DFT results

At the DFT (r2SCAN) level, Ca2V2O7 (P-1) (at 300 K) shows a median free path (heat carriers) of 8.8 nm, a median speed (heat carriers) of 2.9 km/s and a median lifetime (heat carriers) of 2.8 ps. At the r²SCAN+rVV10 level, Ac2 K3 Pm1 S6 (C2/m, no. 12) (remark: 4f levels left out) shows an energy above hull of 10 meV/atom, a density of 4.27 g/cm³ and a formation energy with spin-orbit coupling of -2.161 eV/atom. According to DFT (r2SCAN), Ge1 La5 Ni2 (I4/mcm, no. 140) has a permittivity at 633 nm (ε1) of -3.1 and a permittivity at 633 nm (ε2) of 22. At the DFT (r2SCAN) level, a (101) slab of tetragonal STO (I4/mcm, no. 140) (top layer half a layer of SrO3, then Ti, SrO3 and Ti, from the bulk band edges) shows a surface ionization energy of 6.17 eV. Experimentally, SrTiO3 (cubic perovskite, Pm-3m) has a surface ionisation energy of 7.5 eV ((001) face, photoelectron spectroscopy). At the DFT (r2SCAN) level, La2RuPt (P4/mmm) shows an elastic constant (C11) of 160 GPa, an elastic constant (C12) of 51.5 GPa, an elastic constant (C13) of 70.2 GPa, an elastic constant (C33) of 158 GPa, an elastic constant (C44) of 13.0 GPa and an elastic constant (C66) of 11.9 GPa. According to r²SCAN with spin–orbit coupling, electrons in K3Si(NO3)F6 (P63/mmc) (remark: The electrons are so heavy that they may hop rather than move in bands, which the calculation assumes) has a Seebeck coefficient at 300 K (doping 1e+18 per cm³) of -689 μV/K, a Seebeck coefficient at 300 K (doping 1e+19 per cm³) of -491 μV/K, a Seebeck coefficient at 300 K (doping 1e+20 per cm³) of -295 μV/K and a Seebeck coefficient at 300 K (doping 1e+21 per cm³) of -112 μV/K. According to BEEF-vdW, a boron substitutional on carbon in C1 Ca1 Ge2 Mo2 (P4/mmm, no. 123) (1-in-4 replacement) (remark: doubtful: it includes the strain energy of another functional's geometry) has a substitution energy of -0.07 eV. At the DFT (r2SCAN) level, Al8 La1 Mg3 (P3m1, no. 156) shows an absorption of a small sphere in water (400 to 700 nm) of 7.6 μm²/μm³ and an absorption of a small sphere in water (700 to 1350 nm) of 2.2 μm²/μm³. At the DFT (r2SCAN) level, Ba4Ir (I41/amd) shows a resistivity times mean free path along worst axis of 42.8 ×10⁻¹⁶ Ω m² and a spin polarisation of current of -4 %. At the r²SCAN, from the elastic constants level, Po1 Ra1 (Fm-3m, no. 225) shows a longitudinal sound speed of a polycrystal of 2.52 km/s, a shear sound speed of a polycrystal of 1.44 km/s and a Debye temperature from the elastic constants of 125 K. According to DFT (PBEsol), Al2 Ga1 In3 N6 (P3m1, no. 156) has a volume of 13.1 Å³/atom. According to DFT (r2SCAN), Ca2 Ga2 Mg3 (C2/m, no. 12) has a states at the Fermi level per eV per atom of its element (Ca 3d) of 0.48, a states at the Fermi level per eV per atom of its element (Ga 4s) of 0.040 and a states at the Fermi level per eV per atom of its element (Ga 4p) of 0.52. According to DFT (r2SCAN), Ir1 Rh3 Si4 Y2 (P-4m2, no. 115) has a reflectance (450 nm) of 44 %, a reflectance (550 nm) of 48 %, a reflectance (633 nm) of 48 % and a reflectance (650 nm) of 49 %. At the DFT (PBEsol) level, BaCaZn2Al2 (P-3m1) shows a lowest optical phonon at the zone centre (negative if imaginary) of 61.42 cm⁻¹. At the r²SCAN+U level, a (100) slab of orthorhombic yttrium chromite (top layer 2 O, then Y) shows a surface energy of 1.77 J/m2. At the DFT (r2SCAN) level, Ag1 Bi1 O8 S2 (R-3, no. 148) shows an electrons per atom (filled shells, S 3p) of 1.2, a band centre from the valence band top (filled shells, S 3p) of -6.54 eV, an electrons per atom (filled shells, O 2p) of 4.9 and a band centre from the valence band top (filled shells, O 2p) of -3.41 eV. At the DFT (r2SCAN) level, Sc4SiC2Bi (P-6m2) shows a band centre from the Fermi level (filled shells, Bi 6s) of -11.38 eV, an electrons per atom (filled shells, Bi 6p) of 3.6 and a band centre from the Fermi level (filled shells, Bi 6p) of -3.19 eV. According to DFT (r2SCAN), Ba3 Pd9 Sn2 (Immm, no. 71) has a resistivity times mean free path along worst axis of 102 ×10⁻¹⁶ Ω m². According to DFT (r2SCAN), antifluorite potassium telluride (uniaxially strained by +3% along [001]) has a theoretical band gap of 2.52 eV. At the DFT (PBEsol) level, Cs4 Ge1 S6 Si1 (Cm, no. 8) (under 8 GPa pressure) shows a volume of 25.1 Å³/atom. According to DFT (r2SCAN), Bi1 La2 Rh4 Sn3 (P-4m2, no. 115) has a plasma frequency of 3.58 eV, a rms Fermi velocity of 4.30 ×10⁵ m/s, a resistivity times mean free path of 17.2 ×10⁻¹⁶ Ω m², a lowest plasma frequency of 2.04 eV, a highest plasma frequency of 4.14 eV and a resistivity times mean free path along best axis of 12.9 ×10⁻¹⁶ Ω m². At the DFT (r2SCAN) level, In1 Pd6 Pt1 (C2/m, no. 12) shows a volume of 15.4 Å³/atom. At the DFT (r2SCAN) level, Nb2CAs MAX phase (remark: without LO-TO splitting) shows a top optical phonon of 597 cm-1. According to DFT (r2SCAN), Au1 Ga1 Nb2 (P4/mmm, no. 123) has a colour CIELAB (L*) of 78, a colour CIELAB (a*) of 0.00, a colour CIELAB (b*) of 4 and a colour CIELAB (C*) of 4.